Measured properties

| compound | unit cell volume [Å³], experimental |
|---|---|
| LuInRh (Pnma, 12 atoms per cell, diffraction) | 241.9 |
| Er (α, hcp, P63/mmc, 2 atoms per cell) | 61.28 |
| NaSmTiO4 (P4/nmm, Z = 2) | 178.7 |
| GdOs2 (P63/mmc, 12 atoms per cell) | 216.5 |
| Ta3AlC2 (P63/mmc, 12 atoms per cell, 293 K, diffraction) | 159.8 |
| NiO (NaCl type (B1), Fm-3m, Z = 4) | 72.67 |
| Tl4V2O7 (P-3m1, Z = 1, 293 K, diffraction) | 236.2 |
| Be (bcc, Im-3m, 2 atoms per cell) | 16.58 |
| CuH4Cl2O2 (Pmna, 18 atoms per cell, diffraction) | 224.6 |
| LiCl (NaCl type, Fm-3m, Z = 4, derived from density with Avogadro number 6.2e23, from measured density) | 133.4 |
| VH5Se2NO7 (P21/m, 32 atoms per cell, diffraction) | 329.5 |
| Li2B2S5 (Cmcm, 36 atoms per cell, diffraction) | 700.3 |